PET-OMAD-S (machine-learned potential) run on B2 NiGa finished: orientation-averaged linear thermal expansion coefficient αL(300 K) = 21.54 10⁻⁶/K, average Grüneisen parameter at 300 K = 2.972, molar heat capacity at constant pressure and 300 K = 50.26 J/(mol K), S at 298.15 K = 72.68 J/(mol K); vs expt.: linear thermal expansion coefficient 15.7 10⁻⁶/K (293 K, provisional recommended values)
PBEsol, quasi-harmonic to first order, at constant pressure run on CuZn (space group Pnma) finished: molar heat capacity Cp at 300 K using the PBEsol functional = 49.6 J/(mol K); vs expt.: CuZn (Pm-3m): heat capacity 49.2 J/(mol K) (298 K)
r2SCAN+rVV10, quasi-harmonic to first order, at constant pressure, with the electrons' part, if any run on HgTl3Bi (space group I4mm) finished: r2SCAN isobaric heat capacity at 300 K = 134.0 J/(mol K)
a learned potential, harmonic, at constant volume, on a structure that the potential relaxed and DFT didn't run on BaMg2Sb2 (space group P-3m1), element: Sb finished: constant-volume heat capacity CV at 298 K (MLIP, harmonic approximation) = 119.0 J/(mol K)
harmonic phonons (r2SCAN+U, with PBE+U's Born charges) run on LiCrO2 (space group P4/mmm) finished: ratio of upper to lower edge of the lowest phonon band gap (r2SCAN+U, 1 if no gap) = 1, r2SCAN+U ZPE = 77.6 meV per atom, lattice vibrational entropy at 298 K from r²SCAN+U harmonic phonons = 52.8 J/(mol K), vibrational heat capacity Cv at 298 K from r2SCAN+U harmonic phonons = 71.2 J/(mol K)
LDA run on Li2MgTl (space group Fm-3m) finished: lowest optical phonon frequency at Γ (imaginary shown as negative) = 138.1 cm-1, orientation-averaged linear thermal expansion coefficient αL(300 K) = 33.80 10⁻⁶/K, average Grüneisen parameter at 300 K = 1.654, molar heat capacity at constant pressure and 300 K = 94.64 J/(mol K), S at 298.15 K = 128.16 J/(mol K)
GGA-PBEsol run on LiGa (space group Fd-3m) finished: lowest optical phonon frequency at Γ (imaginary shown as negative) = 173.5 cm-1, orientation-averaged linear thermal expansion coefficient αL(300 K) = 26.86 10⁻⁶/K, average Grüneisen parameter at 300 K = 1.511, molar heat capacity at constant pressure and 300 K = 46.50 J/(mol K), S at 298.15 K = 57.12 J/(mol K)
GGA-PBEsol run on Nb (space group Im-3m) finished: orientation-averaged linear thermal expansion coefficient αL(300 K) = 7.314 10⁻⁶/K, average Grüneisen parameter at 300 K = 1.716, molar heat capacity at constant pressure and 300 K = 25.09 J/(mol K), S at 298.15 K = 35.59 J/(mol K); vs expt.: linear thermal expansion coefficient 7.3 10⁻⁶/K (standard conditions), Grüneisen parameter 1.7, heat capacity 25.1 J/(mol K) (bcc), standard entropy 36.4 J/(mol K) (298.15 K, evaluated compilation)
PET-OMAD-S (machine-learned potential) run on chalcopyrite ZnSiAs2 finished: lowest optical phonon frequency at Γ (imaginary shown as negative) = 78.23 cm-1, orientation-averaged linear thermal expansion coefficient αL(300 K) = 5.409 10⁻⁶/K, average Grüneisen parameter at 300 K = 0.661, molar heat capacity at constant pressure and 300 K = 90.28 J/(mol K), S at 298.15 K = 120.72 J/(mol K); vs expt.: standard entropy 133.9 J/(mol K)
a learned potential, harmonic, at constant volume, on a structure that the potential relaxed and DFT didn't run on NaAuF4 (space group P4/mbm), element: Na finished: constant-volume heat capacity CV at 298 K (MLIP, harmonic approximation) = 126.6 J/(mol K)
PBEsol, quasi-harmonic to first order, at constant pressure, with the electrons' part, if any run on HgInSbTe (space group Pmm2) finished: molar heat capacity Cp at 300 K using the PBEsol functional = 98.0 J/(mol K)
a learned potential, harmonic, at constant volume, on a structure that the potential relaxed and DFT didn't run on GeIr2Se3 (space group P21), element: Ge finished: constant-volume heat capacity CV at 298 K (MLIP, harmonic approximation) = 138.0 J/(mol K)